DFT results

| Formula | Symmetry | Case | measured | Functional | Remark | Result |
|---|---|---|---|---|---|---|
| Hf2Nb2Pd | I4/mmm, #139 | - | - | r2SCAN | - | elastic constant (C11) 236 GPa; elastic constant (C12) 116 GPa; elastic constant (C13) 115 GPa; elastic constant (C33) 229 GPa; elastic constant (C44) 55.2 GPa; elastic constant (C66) 58.9 GPa |
| Zr3SnO8 | P-43m, #215 | - | - | HSE12s+SOC | - | volume 11 Å³/atom |
| K2PbSnBr6 | R3, #146 | - | - | r2SCAN shifted to the HSE06 gap + SOC | - | calculated onset above band gap 0.07 eV; onset of direct absorption at 10 per μm 2.69 eV; direct absorption at 589 nm 2.2 per μm; efficiency of an ideal solar cell 0.5 μm thick by direct absorption 22.4 % |
| C8H15ClN2O | P-1, #2 | - | - | r2SCAN+rVV10 | - | energy above hull 173 meV/atom; cohesive energy 4.32 eV/atom; density 1.36 g/cm³ |
| largely disordered CaMo/a-HfSiO4 gate stack, interfacial oxygen 7 nm⁻² | - | - | - | r2SCAN | a learned potential made the glass; this method failed its lab check | effective work function 3.637 eV |
| monolayer GaSe in contact with RuO2(110) | - | - | - | r2SCAN+rVV10 | - | unrelaxed work of separation 0.357 J/m²; spacing 2.342 Å; work function of the contact 5.461 eV; change of vacuum level on adding the sheet -0.080 eV |
| Cs2Ni3Se4 | Fmmm, #69 | holes in the valence band | - | r2SCAN + SOC | The undoped crystal's own electrons and holes change the coefficient by 10 μV/K or more up to 10¹⁸ per cm³ at 600 K and up to 10¹⁹ at 900 K, and the second set's often at heavier doping and lower temperature too. Those values, of which some even have their sign reversed, hang on the gap, and on giving electrons and holes the same relaxation time. r2SCAN usually makes a gap too narrow. HSE06 gives these bands a gap of 1.93 eV | Seebeck coefficient at 300 K (doping 1e+18 per cm³) 654 μV/K; Seebeck coefficient at 300 K (doping 1e+19 per cm³) 455 μV/K; Seebeck coefficient at 300 K (doping 1e+20 per cm³) 258 μV/K; Seebeck coefficient at 300 K (doping 1e+21 per cm³) 71 μV/K |
| PdPb2 | I4/mcm, #140 | - | volume = 22.95 Å³/atom (diffraction) | OFR2 | - | volume 23 Å³/atom |
| AgGaSTe | Cc, #9 | - | - | HSE06 | without LO-TO splitting | top optical phonon 331 cm-1 |
| orthorhombic Mn2B | Fddd, #70 | - | Mn2B (phase not stated): band gap = 0 eV (a metal, no gap) | r2SCAN | - | calculated band gap 0.0 eV |
| K2ZrGe2O7 | C2/c, #15 | point defect Dy_K | - | r2SCAN with HSE06 band edges | further charges may be stable | zero phonon line (hole capture at charge 0) 3.39 eV; relaxation energy (hole capture at charge 0) 1.49 eV; mean phonon energy (hole capture at charge 0) 53 meV; lower bound on the Huang Rhys factor (hole capture at charge 0) 28.0; classical barrier to nonradiative capture (hole capture at charge 0) 0.60 eV; emission peak if radiative (hole capture at charge 0) 1.90 eV |
| Sr2V2O7 | C2/m, #12 | - | - | PET-MAD-S 1.6+D3(BJ) (machine-learned potential) | - | lowest optical phonon at the zone centre (negative if imaginary) 62.29 cm⁻¹; mean lattice thermal conductivity at 300 K 2.096 W/(m K); mean lattice thermal conductivity at 300 K with a single isotope of each element 2.098 W/(m K) |
| MoO3 | Cmcm, #63 | -1% axial strain in the [100] direction | MoO3 (orthorhombic alpha-MoO3, Pnma): smallest direct gap = 3.2 eV (nanostructure, diffuse reflectance spectroscopy) | GW (G0W0 from r2SCAN) | - | calculated smallest direct gap 1.604 eV |
| VPd6In | P4/mmm, #123 | at a pressure of 5 GPa | - | PBEsol+DMFT | - | largest lasting moment of a d shell in the paramagnet 1.064 μB; largest instantaneous moment of a d shell 2.152 μB; mass enhancement of the quasiparticles 1.872 |
| Ac2AgIrO8 | P-1, #2 | - | - | r2SCAN | - | field gradient Vzz (Ac) -27.7 ×10²¹ V/m²; field gradient's asymmetry (Ac) 0.23 |
| zinc-blende BeTe(110)/cubic GaAs(110) heterostructure | - | - | - | HSE06 | this method missed its lab check | conduction offset (film less substrate) 0.84 eV |